Simulation summary

r2SCAN+rVV10 with HSE06 band edges run on IrO2 (101) [P4_2/mnm]/TiO2 (101) [P4_2/mnm] Schottky contact (remark: this method failed a lab check: a barrier's change between two metals on one substrate) finished: electron barrier = 1.48 eV, hole barrier = 1.89 eV
DFT (r2SCAN) run on tetragonal La5Se4S in I4/mmm, (100) surface plane, film thickness 8.5 Å finished: computed band gap = 0.00 eV
WC run on monoclinic Mg2C3 in C2/m, +3% isotropic strain within the (100) plane finished: lowest optical phonon at the zone centre (negative if imaginary) = 202.0 cm⁻¹
DFT-LDA run on hexagonal AgYO2 in P6_3/mmc (remark: doubtful: it includes the strain energy of another functional's geometry) finished: energy of formation = -2.52 eV per atom
DFT (r2SCAN) run on tetragonal Ga3RuSc4 in P4/mmm, 99Ru Mössbauer spectrum finished: isomer shift against Ru metal (Ru) = -0.09 mm/s, quadrupole coupling (Ru) = 0.30 mm/s, field gradient Vzz (Ru) = 3.88 ×10²¹ V/m², field gradient's asymmetry (Ru) = 0.00
r2SCAN with HSE06 band edges run on K2(OH)Br in P21/m, O vacancy, in the growth that favours it most (remark: further charges may be stable) finished: formation energy with Fermi level in mid gap = 0.35 eV
DFT (r2SCAN) run on monoclinic YBC in C2/m finished: colour CIELAB (L*) = 65, colour CIELAB (a*) = 6, colour CIELAB (b*) = 8, colour CIELAB (C*) = 10
r2SCAN+U+rVV10 shifted to the HSE06 gap run on rhombohedral MnTl3Na3Br8 in R-3m finished: refractive index at long wavelengths = 1.92, electronic permittivity = 3.70, refractive index at 589 nm = 1.99, birefringence at long wavelengths = 0.093, birefringence at 589 nm = 0.110, Abbe number = 21
r2SCAN+rVV10 run on luzonite-type In3GaAs4 in P-43m finished: energy above hull = 15 meV/atom, cohesive energy = 3.27 eV/atom, density = 5.56 g/cm³
PET-MAD-S 1.6 (machine-learned potential) run on tetragonal Hf6Ta in I4/mmm finished: shear modulus (Hill average) = 34.09 GPa, Young's modulus (Hill average) = 90.16 GPa, elastic constant C11 = 143.9 GPa, elastic constant C12 = 54.19 GPa, elastic constant C13 = 73.01 GPa, elastic constant C33 = 88.98 GPa
r2SCAN+D3(BJ) run on Y5Te7 in C2/m finished: density of states within about 0.4 eV of the Fermi level = 0.278 states/eV per atom
r2SCAN+rVV10 run on monoclinic C22H17P in P2_1 finished: field gradient Vzz (P) = -11.4 ×10²¹ V/m², field gradient's asymmetry (P) = 0.06
r2SCAN+rVV10 shifted to the HSE06 gap run on cubic NbTl3Se4 in I-43m finished: refractive index at long wavelengths = 2.83, electronic permittivity = 8.01, refractive index at 589 nm = 3.19, onset of direct absorption at 1 per μm = 2.62 eV, computed onset above band gap = 0.01 eV, onset of direct absorption at 10 per μm = 2.94 eV
DFT (r2SCAN) run on wurtzite GaN finished: volume = 11.4 Å³ per atom [experimental value: volume 11.52 Å³/atom (diffraction)]
r2SCAN shifted to the HSE06 gap run on Ra2BiCmO6 in C2/m finished: refractive index at long wavelengths = 2.23, electronic permittivity = 4.96, refractive index at 589 nm = 2.42, birefringence at long wavelengths = 0.015, birefringence at 589 nm = 0.012, onset of direct absorption at 1 per μm = 2.47 eV
DFT (r2SCAN) run on tetragonal HfP2S6 in P4_2/m (remark: without LO-TO splitting) finished: top optical phonon = 634 cm⁻¹